DFT results

Crystal; Symmetry; Case; observed; Theory; Remark; Result
B3 zinc(II) oxide; -; +1.2% biaxial strain in the (001) plane; unstrained ZnO (P63mc): volume 11.90 Å³/atom (293 K, diffraction); DFT (PBE); -; volume 12.4 Å3/atom
Li2AgNbO4; No. 63; -; -; r2SCAN meta-GGA; -; volume 13.2 Å3/atom
LiY2Al3; No. 194; -; -; r2SCAN meta-GGA; -; "mass density 3.59 g/cm3; decomposition energy (negative if stable) 12 meV/atom; cohesion energy 3.87 eV atom⁻¹; density of states at the Fermi energy 0.45 per eV per atom"
Ta; Im-3m; -0.5% biaxial strain in the (001) plane; unstrained Ta (Im-3m): resistivity 12.4 μΩ cm (bulk); DFT (PBEsol); -; resistivity ρ at 300 K 12.3 μΩ-cm
SrTiCl6; No. 146; -; -; r²SCAN+rVV10; -; volume 26.8 Å3/atom
Mg2ZnO3; I4/mmm; +2.25% biaxial strain in the (001) plane; -; DFT (PBEsol); -; "stiffness matrix element C13 109.6 GPa; stiffness matrix element C33 311.6 GPa; stiffness matrix element C44 121.1 GPa; energy difference ΔE with respect to the unstrained lattice 7.525 meV/atom; average in-plane stress (tensile positive) 5.844 GPa; polycrystalline Poisson's ratio ν (Hill average) 0.234"
Co3(HPO4)(PO4)(OH)2; No. 1; -; -; r²SCAN+U; the magnetic order is undecided; "largest site-resolved magnetic moment 2.61 Bohr magnetons; magnetic polarization J 0.13 T; energy by which FM order is favored over the best competing order -6 meV per magnetic atom"
pyrite iron disulphide; No. 205; at 20 GPa; "FeS2 (Pa-3) at ambient pressure: Debye temperature 630 K (calorimetric, Debye fit near T/theta = 0.3); FeS2 (pyrite, Pa-3) at ambient pressure: Poisson's ratio 0.15 (isotropic polycrystalline average), longitudinal speed of sound 8.1 km/s, transverse speed of sound 5.45 km/s"; DFT (PBEsol); -; "polycrystalline Poisson's ratio ν (Hill average) 0.221; polycrystalline longitudinal elastic wave velocity v_l 9.527 km/s; polycrystalline transverse sound velocity 5.700 km/s; Debye temperature from elastic wave velocities 831.0 K"
YCo3B2; P6/mmm; -; -; r2SCAN meta-GGA; -; "G 140 GPa; Young modulus 344 GPa"
Ca2Cd2N; P-3m1; -; -; DFT (PBE); -; computed band gap 0.00 eV
strontium aluminum fluoride; No. 15; -; -; r2SCAN meta-GGA; -; magnetic moment 0.00 μB per atom
baddeleyite-type titania; No. 14; +2% biaxial strain in the (100) plane; -; WC; doubtful: it includes the strain energy of another functional's geometry; energy difference ΔE with respect to the unstrained lattice 8.498 meV/atom
lithium orthogermanate; No. 63; -; -; r2SCAN meta-GGA; -; "G 53.8 GPa; Young modulus 135 GPa"
CaBeSi; No. 109; -; -; r²SCAN+rVV10; -; computed band gap 0.00 eV
NaLiSnTe2; No. 129; -; -; HSEsol; -; "computed smallest direct band-gap energy E_g,dir 0.97 eV; mass density 4.92 g/cm3; decomposition energy (negative if stable) 32 meV/atom"
3R-Lu2CCl2; -; -; -; r²SCAN+D4; -; "mass density 7.07 g/cm3; decomposition energy (negative if stable) -51 meV/atom"
aluminum-doped 4H-SiC with a doping concentration of 10^18.3 cm⁻³, annealed at 1200 °C after growth at 1700 °C, an anion share of 1 and a hydrogen pressure of 10^−1 bar; -; -; -; HSE06 defect energies with charge correction; hydrogen from H2 or its compound with the anion, whichever gives it the lower chemical potential; acceptor transition level relative to the VBM 0.213 eV
RuCuAl4; No. 97; -; -; RPBE; -; D(E) averaged from about 0.2 eV below to about 0.2 eV above E_F 0.492 states/eV per atom
InAlPAs; No. 156; -1.2% biaxial strain in the (0001) plane; -; DFT (PBEsol); -; "lowest optical phonon frequency at Γ (imaginary shown as negative) 55.83 cm-1; average κ_L at 300 K 29.74 W/mK; lattice thermal conductivity perpendicular to the c axis at 300 K 30.68 W/mK; lattice thermal conductivity in the c direction at 300 K 27.86 W/mK; average κ_L at 300 K (isotopically pure) 29.79 W/mK"
β-gallium(III) nitride (110) surface; -; 8.0 Å film; GaN (P63mc): surface electron affinity 4.1 eV; HSE06@PBE; -; surface electron affinity 4.06 eV
ScSiTe3; No. 148; -; -; vdW-DF3-opt2; -; heat of formation -0.67 eV atom⁻¹
La6AlInN2; No. 225; -; -; PET-OMAD-S (machine-learned potential); -; "polycrystalline transverse sound velocity 2.195 km/s; Debye temperature from elastic wave velocities 245.6 K"
ordered Ga0.5Al0.5P; No. 160; on the lattice of InAlP2; -; DFT (PBEsol); -; lowest optical phonon frequency at Γ (imaginary shown as negative) 100.4 cm-1
Ca3In2O6; No. 12; -; -; r2SCAN meta-GGA; -; "mass density 4.87 g/cm3; cohesion energy 5.07 eV atom⁻¹"
δ-TiH2; Fm-3m; -3% biaxial strain in the (001) plane; unstrained TiH2 (fcc, Fm-3m): density 3.752 g/cm³; DFT (PBEsol); -; "mass density 3.986 g/cm3; nearest-neighbor distance averaged over all atoms 1.893 Å; d_min(Ti–first shell) 1.893 Å; largest Ti–ligand distance in the first coordination shell 1.893 Å; out-of-plane strain ε_⊥ for the (001) orientation 5.429 %"
Ca12N4As3P; No. 6; -; -; DFT (PBEsol); -; conduction-band effective mass 0.36 mₑ
TbMg5; No. 191; no spin; -; DFT (PBE); -; heat of formation -0.05 eV atom⁻¹
Cu: the Cu(111) surface with 1 Cl, 2 Cu and 1 S added, structure b65cc6; -; -; -; r2SCAN meta-GGA; -; energy referenced to the starting point -0.70 eV
Si grown at 1200 °C and doped with B to 10^20.4 cm⁻³; -; -; -; VASP (PBEsol with hybrid band edges); in holes, at the solubility limit; log10 of the doping limit per cubic centimeter 19.95
KNa2Ni2N2; P4/mbm; -; -; r²SCAN+rVV10; -; volume 17.0 Å3/atom
LiOsAl2; No. 123; -; -; r2SCAN meta-GGA; -; 300 K resistivity of 8-nm-wide square nanowires calculated with the r²SCAN functional 31.9 μΩ-cm
Ti3Rh3Sb2As; No. 44; -; -; r2SCAN meta-GGA; -; magnetic moment 0.00 μB per atom